Simulation summary

Task: estimate the r2SCAN meta-GGA result for YBiHf2O7 in Cc.
Answer: atomic volume 14.0 Å3/atom

Q: What does r2SCAN meta-GGA give for Li2CePN in I4/mcm?
A: The atomic volume is 15.6 Å3/atom.

Task: estimate the r²SCAN+rVV10 result for a randomly mixed alloy of Ge0.5In0.5Te in No. 225.
Answer: atomic volume 28.1 Å3/atom

Task: estimate the r2SCAN meta-GGA result for Sr2GeO4 in P21/m.
Answer: atomic volume 15.7 Å3/atom

Q: What does r²SCAN+rVV10 give for Ag2HgSnTe2Se2 in C2?
A: The atomic volume is 30.2 Å3/atom.

Task: estimate the r2SCAN meta-GGA result for the Th-Mo-Os compound Th3Mo2Os5 in No. 166.
Answer: atomic volume 18.8 Å3/atom

Q: What does HSE06 hybrid DFT give for the Hf-Nb-Pt compound Hf3Nb3Pt2 in No. 25 (uniaxial strain ε = -3% along [010])?
A: The atomic volume is 17.9 Å3/atom.

Q: What does r2SCAN meta-GGA give for the thallium barium rhenium oxide TlBa2ReO6 in No. 148?
A: The atomic volume is 16.9 Å3/atom.

Q: What does r2SCAN meta-GGA give for Gd2NiRhB2N2 in No. 115?
A: The atomic volume is 12.2 Å3/atom.

Q: What does r2SCAN meta-GGA give for Ba3NiNb2O9 in P-3m1?
A: The atomic volume is 13.6 Å3/atom.

Q: What does DFT (PBEsol) give for the niobium selenide Nb3Se in No. 223?
A: The atomic volume is 16.6 Å3/atom.

Q: What does MS2 give for antimony sulfide bromide in No. 62?
A: The atomic volume is 28.2 Å3/atom.
In experiments on it, the volume is 26.18 Å³/atom (diffraction).

Task: estimate the HSE06 hybrid DFT result for the manganese zinc selenide MnZn3Se4 in No. 215.
Answer: atomic volume 24.4 Å3/atom

Task: estimate the r²SCAN+SOC result for zirconium dialuminide in No. 180.
Answer: atomic volume 19.3 Å3/atom

Q: What does PET-OMat-S (machine-learned potential) give for the tantalum hafnium carbide Ta2HfC in No. 194 (15 GPa)?
A: The atomic volume is 14.9 Å3/atom.

Q: What does HSE06 hybrid DFT give for the Ti-Ga compound Ti5Ga in No. 65?
A: The atomic volume is 16.6 Å3/atom.

Task: estimate the PET-OMat-S (machine-learned potential) result for nickel cyanamide in No. 187 (8 GPa).
Answer: atomic volume 9.3 Å3/atom
As measured, NiCN2 (P63/mmc) at ambient pressure has a volume of 9.98 Å³/atom (293 K, diffraction).

Task: estimate the r2SCAN meta-GGA result for the Mg-Mn-Rh compound MgMnRh2 in No. 123.
Answer: atomic volume 14.3 Å3/atom

Q: What does r2SCAN meta-GGA give for the thorium hafnium nitride ThHfN2 in No. 141?
A: The atomic volume is 14.5 Å3/atom.

Task: estimate the r²SCAN+rVV10 result for K2HgZn2SnTe6 in No. 15.
Answer: atomic volume 34.7 Å3/atom

Task: estimate the r2SCAN meta-GGA result for CrCo2Ir2ZnGa2 in No. 99.
Answer: atomic volume 12.6 Å3/atom

Task: estimate the r²SCAN+U result for NaMnPO4 in Cmcm.
Answer: atomic volume 11.4 Å3/atom
Measurements on NaMnPO4 (Pnma) find a volume of 11.46 Å³/atom (diffraction).

Q: What does optPBE-vdW give for the Ru-Cu-Al compound RuCuAl in No. 69?
A: The atomic volume is 13.9 Å3/atom.

Task: estimate the r²SCAN+U result for Tl2NpTe2O8 in No. 2.
Answer: atomic volume 18.7 Å3/atom